In4GaPAs4 [R3m, no. 160] (+4.5% biaxial strain in the (0001) plane) was studied in PET-OMat-S (machine-learned potential) (remark: without LO-TO splitting), where its maximum zone-center phonon frequency (no LO-TO splitting) equals 315 cm^-1.

Within PBEsol, Ga2AlBN4 [Pm] (remark: without LO-TO splitting) is found to have a maximum zone-center phonon frequency (no LO-TO splitting) of 923 cm^-1.

In5N3Sb2 [R-3m, no. 166] (on the lattice of In5N3As2) was studied in PBEsol (remark: without LO-TO splitting), where its maximum zone-center phonon frequency (no LO-TO splitting) equals 434 cm^-1.

Within r²SCAN, Al3CrS6 [R3, no. 146] (remark: without LO-TO splitting) is found to have a maximum zone-center phonon frequency (no LO-TO splitting) of 415 cm^-1.

BaMgVF6 [P-31c, no. 163] was studied in r2SCAN+U (remark: without LO-TO splitting), where its maximum zone-center phonon frequency (no LO-TO splitting) equals 524 cm^-1.

Within r2SCAN+D3(BJ), chalcopyrite AgGaS2 [I-42d, no. 122] (+1.5% uniaxial strain along [001]) (remark: without LO-TO splitting) is found to have a maximum zone-center phonon frequency (no LO-TO splitting) of 364 cm^-1. As measured, unstrained AgGaS2 (I-42d) has a highest zone-centre phonon of 368 cm⁻¹ (a transverse E mode).

HgF [I4/mmm] (at 4 GPa) was studied in HSE06+D3 (remark: without LO-TO splitting), where its maximum zone-center phonon frequency (no LO-TO splitting) equals 342 cm^-1.

BaMg4Sn2Si [P4/mmm] was studied in HSE12 (remark: without LO-TO splitting), where its maximum zone-center phonon frequency (no LO-TO splitting) equals 296 cm^-1.

Mg4TeSe3 [Pm-3m, no. 221] (-1% biaxial strain in the (111) plane) was studied in PET-OMat-S (machine-learned potential) (remark: without LO-TO splitting), where its maximum zone-center phonon frequency (no LO-TO splitting) equals 271 cm^-1.

Sc2NiZn [Amm2, no. 38] was studied in SevenNet-l3i5 (machine-learned potential) (remark: without LO-TO splitting), where its maximum zone-center phonon frequency (no LO-TO splitting) equals 214 cm^-1.

MgZnTe2 [P-4m2] (-1.5% biaxial strain in the (001) plane) was studied in r2SCAN+D4 (remark: without LO-TO splitting), where its maximum zone-center phonon frequency (no LO-TO splitting) equals 313 cm^-1.

Within HSE06, MgCd3S2Se2 [R3m] (+2% biaxial strain in the (0001) plane) (remark: without LO-TO splitting) is found to have a maximum zone-center phonon frequency (no LO-TO splitting) of 294 cm^-1.

ScSnMoO6 [P4_2nm, no. 102] was studied in r2SCAN+U (remark: without LO-TO splitting), where its maximum zone-center phonon frequency (no LO-TO splitting) equals 793 cm^-1.

Within MACE-MPA-0 (machine-learned potential), Ba3Bi2O8 [R-3m, no. 166] (remark: without LO-TO splitting) is found to have a maximum zone-center phonon frequency (no LO-TO splitting) of 629 cm^-1.

Within PBEsol, RhPt5 [Cmmm] (-3% biaxial strain in the (010) plane) (remark: without LO-TO splitting) is found to have a maximum zone-center phonon frequency (no LO-TO splitting) of 223 cm^-1.

BaLaAuTe3 [Cmcm, no. 63] was studied in r2SCAN+rVV10 (remark: has imaginary modes; without LO-TO splitting), where its maximum zone-center phonon frequency (no LO-TO splitting) equals 144 cm^-1.

Sc2Ru3Ir [R-3m, no. 166] was studied in PBEsol (remark: without LO-TO splitting), where its maximum zone-center phonon frequency (no LO-TO splitting) equals 300 cm^-1.

C7H7KO6S [P-1, no. 2] was studied in r2SCAN+rVV10 (remark: without LO-TO splitting), where its maximum zone-center phonon frequency (no LO-TO splitting) equals 3628 cm^-1.

Ca4PBr5 [C2/m, no. 12] was studied in PBEsol (remark: without LO-TO splitting), where its maximum zone-center phonon frequency (no LO-TO splitting) equals 280 cm^-1.

Within r2SCAN+rVV10, MgCdTeSe [R3m] (remark: without LO-TO splitting) is found to have a maximum zone-center phonon frequency (no LO-TO splitting) of 248 cm^-1.

BaPt(PO4)2 [C2/m, no. 12] was studied in r²SCAN (remark: without LO-TO splitting), where its maximum zone-center phonon frequency (no LO-TO splitting) equals 1195 cm^-1.

Te2Se [P6_3mc, no. 186] (+3% uniaxial strain along [1-100], other dimensions held) was studied in rVV10 (remark: without LO-TO splitting), where its maximum zone-center phonon frequency (no LO-TO splitting) equals 173 cm^-1.

Within r2SCAN+rVV10, Bi3Se4Br [C2/m, no. 12] (remark: without LO-TO splitting) is found to have a maximum zone-center phonon frequency (no LO-TO splitting) of 197 cm^-1.

Within r²SCAN, SrLa2O4 [Fd-3m, no. 227] (remark: without LO-TO splitting) is found to have a maximum zone-center phonon frequency (no LO-TO splitting) of 487 cm^-1.